First-principles data

Calculations on LaNiCuGe2 [No. 129] with DFT-r2SCAN yield a per-atom electron population of the occupied La(5d) states of 2.3, a centroid of the occupied La 5d PDOS (EF = 0) of -2.77 eV, a per-atom electron population of the occupied La(4f) states of 0.2, a centroid of the occupied La 4f PDOS (EF = 0) of -1.83 eV, a per-atom electron population of the occupied Ni(3d) states of 8.8 and a centroid of the occupied Ni 3d PDOS (EF = 0) of -2.13 eV.
Calculations on Cd2Hg2Se3S [Pm] with DFT-HSE06 yield a heat of formation of -0.5 eV per atom.
With DFT-r2SCAN, we obtain for Sr2FeO4 [I4/mmm] a magnon band width of 305 meV.
Calculations on Co3RhSi2 [R-3m] with DFT-r2SCAN yield a heat of formation of -0.4 eV per atom.
With DFT-r2SCAN, we obtain for Mg substituting for Mn in MnPd2Au [P4/mmm] (12.5% Mg) a density of states within about 0.4 eV of the Fermi energy of 0.418 states/eV per atom, a spin polarisation in the vicinity of the Fermi level of -7.11 %, a net spin magnetisation per cell of 31.66 Bohr magnetons and a maximum local spin moment of 4.324 Bohr magnetons.
With r2SCAN+rVV10 with HSE06 band edges, we obtain for NbSi2(10-10) (P6222) on top of KNbO3(010) (Amm2) (remark: this method failed a lab check: a barrier's change between two metals on one substrate) a Schottky barrier height for electrons of -0.193 eV and a Schottky barrier height for holes of 3.48 eV.
With MACE-MPA-0 (machine-learned potential), we obtain for Mn2FeIn [No. 123] (remark: doubtful: it relaxed to a cell whose proportions differ from the given one's by over 8%; without LO-TO splitting) a maximum zone-center phonon frequency (no LO-TO splitting) of 212 cm-1.
With r2SCAN-L, we obtain for AgPtCu [No. 129] (at the lattice parameters of CoPtCu) a theoretical energy gap of 0.0 eV.
With DD-RSH-CAM, we obtain for Va(S) in 2H-WS2 [No. 194] a (0/-) charge transition level above the VBM of 1.32 eV and a (0/-) charge transition level below the CBM of 0.38 eV.
With r2SCAN with HSE06's shift, we obtain for amorphous Se56Sb27Ge17 (remark: a learned potential made the glass; this method failed a lab check: Tauc gap, between like materials) a theoretical Tauc optical gap of 1.133 eV.
With r2SCAN+rVV10, we obtain for Rb2PbGe2S6 [C2/c] an avg. Bader vol. (Rb) of 28.4 Å³, an avg. Bader vol. (Pb) of 25.5 Å³, an avg. Bader vol. (Ge) of 12.6 Å³ and an avg. Bader vol. (S) of 33.0 Å³.
Experimentally, K2Na2Eu4Ta2O13 (C2/c) has a volume of 14.89 Å³/atom (294 K, diffraction). Calculations on K2Na2Eu4Ta2O13 [No. 15] with DFT-r2SCAN yield a mean atomic volume of 15 Å³/atom.
Calculations on BeCdO2 [No. 122] (at p = 6 GPa) with r2SCAN+D3(BJ)-ATM (remark: without LO-TO splitting) yield a maximum zone-center phonon frequency (no LO-TO splitting) of 757 cm-1.
Calculations on amorphous MgO-SiO2-Ta2O5 (40 mol% SiO2 and 8.1 mol% Ta2O5, balance MgO) with DFT-r2SCAN (remark: a learned potential made the glass) yield a theoretical E_gap (incl. tail states) of 4.074 eV.
Calculations on Nb3Pt2N [No. 213] with DFT-r2SCAN yield a compression modulus of 269 GPa.
Calculations on Th2B2C3 [Pnnm] with HSE06+SOC yield an undoped thermopower at 300 K with ∇T along a of -13 uV/K, an undoped thermopower at 600 K with ∇T along a of -22 uV/K, an undoped thermopower at 900 K with ∇T along a of -27 uV/K, a Seebeck tensor component Sbb at 300 K without doping of -11 uV/K, a Seebeck tensor component Sbb at 600 K without doping of -17 uV/K and a Seebeck tensor component Sbb at 900 K without doping of -16 uV/K.